Calculated properties

Crystal & Symmetry & System & Method & Result & measured \\
\hline
KNaOs$_{2}$O$_{6}$ & Imma & - & DFT-r2SCAN & density 6.62 g/cm³; energy above competing phases 64 meV/atom; cohesive energy 4.92 eV/atom & - \\
PaIr$_{3}$ & Pm$\bar{3}$m & - & DFT-r2SCAN & formation energy -0.89 eV/atom & - \\
LiMg2Ga2 & R-3m & wavelength: 250, thickness: 10 & PBEsol, from the optical spectrum & plasma energy of the free electrons 7.24 eV & - \\
SnCSi$_{22}$ & Amm2 & - & GFN1-xTB (tight binding) & bulk modulus 88 GPa & - \\
Hf$_{2}$ZrSe$_{6}$ & P$\bar{3}$1m & external pressure of 3 GPa & PBE+D3(BJ) & lowest optical phonon at the zone centre (negative if imaginary) 66.04 cm⁻¹ & - \\
CrTa$_{2}$O$_{6}$ & Immm & - & DFT-PBE & volume 12.4 Å³/atom & CrTa2O6 (P21/c): volume = 11.64 Å³/atom (diffraction) \\
SrZn$_{3}$Te$_{4}$ & I$\bar{4}$2m & - & DFT-HSE06 & volume 33.9 Å³/atom & - \\
RbBa$_{2}$Nb$_{3}$O$_{10}$ & Amm2 & - & DFT-r2SCAN & electronic permittivity 4.47; lowest optical vibration at Γ -128 cm⁻¹; highest vibration at Γ, with the longitudinal shift 924 cm⁻¹ & - \\
stannite Cu2ZnGeS4 & I-42m & - & DFT-r2SCAN & density 4.40 g/cm³; energy above competing phases -1 meV/atom; cohesive energy 3.67 eV/atom & density = 4.354 g/cm³ (stannite, 300 K, X-ray) \\
MgIn$_{3}$ & Pm$\bar{3}$m & - & PET-OMat-S (machine-learned potential) & volume 25.3 Å³/atom & - \\
InO(OH) (indium oxide hydroxide) & Pmn2$_{1}$ & - & DFT-r2SCAN & theoretical least direct gap 2.55 eV & optical gap = 3.7 eV (at an unstated temperature, by diffuse reflectance, on a powder) \\
Cs$_{2}$TiO$_{3}$ (cesium metatitanate) & Cmcm & - & DFT-r2SCAN & magnetic moment 0.00 μB/atom & - \\
Cs$_{2}$TlSb$_{3}$ & R3m & - & DFT-PBEsol & density 6.10 g/cm³ & - \\
Ca$_{2}$Co$_{3}$Ge$_{5}$ & Ibam & - & DFT-r2SCAN & formation energy -0.36 eV/atom & - \\
K$_{2}$MnP & P4/nmm & - & DFT-PBE & formation energy -0.33 eV/atom & - \\
LiMg$_{4}$GaP$_{4}$ & C2/m & - & LAK & volume 19.3 Å³/atom & - \\